Simulation summary

formula	space group	system	method	remark	result
SrAuIn	Pnma	-	r²SCAN	without LO-TO splitting	ω_max(Γ) 145 1/cm
TlAgIn2Cl8	R-3	-	r2SCAN+rVV10	-	main component V_zz of the EFG tensor at Tl -3.11 ×10²¹ V/m²; asymmetry parameter η of the Tl EFG tensor 0.00; main component V_zz of the EFG tensor at Ag -0.59 ×10²¹ V/m²; asymmetry parameter η of the Ag EFG tensor 0.00; main component V_zz of the EFG tensor at In 0.69 ×10²¹ V/m²; asymmetry parameter η of the In EFG tensor 0.00
BaSrCaSeO6	F-43m	-	a hybrid's calculation of manganese's light (HSE06 ΔSCF on r2SCAN+U's structure, scaled to measurement)	-	E_em(Mn²⁺) 2.302 eV
single-layer GeSe supported on Os(10-10)	-	-	r2SCAN+rVV10	the sheet didn't stay whole	W_ad (unrelaxed) 3.59 J m⁻²; work function Φ of the contact 5.18 eV; shift of the vacuum level caused by the 2D overlayer -0.559 eV
ordered W0.5Mo0.5Cr	Fm-3m	-	r²SCAN	-	wavelength of the dip in reflectivity 420 nm; dip reflectance 57 %
W4SiTe8	F-43m	(1 0 0) surface plane	r2SCAN+rVV10	-	specific surface energy 0.5 J m⁻²
MnSnI4	C2/m	-	r2SCAN+U+rVV10	-	d_NN(Mn–I) 2.93 Å; d_NN(Sn–I) 3.15 Å
PrOBr(001) [P4/nmm] grown on RbNdS2(10-14) [R-3m]	-	-	r2SCAN+rVV10	-	work of separation (WoS) 0.23 J m⁻²; shortest nearest-neighbour distance across the interface 3.48 Å; interface dipole 0.06 eV
Cs2SrFeBr6	C2/m	-	r2SCAN+U+rVV10	-	energy above hull (E_hull) 43 meV per atom; density ρ 4.14 g/cm³
β-potassium silanide	-	Ga(Si) defect, sublattice concentration 1/8	HSE	-	computed largest eigenvalue gap in the neighborhood of the Fermi level 1.349 eV; computed gap between the highest occupied and lowest unoccupied levels 1.349 eV; net spin magnetisation per cell 1 μB; maximum local spin moment 0.045 μB
ordered InP0.8As0.2	Imm2	-	GFN1-xTB (tight binding)	-	θ_D from the mean sound velocity 246.2 K
BaMgAsF	P4/nmm	-	SevenNet-l3i5+D3(BJ) (machine-learned potential)	-	heat of formation -2.1 eV/atom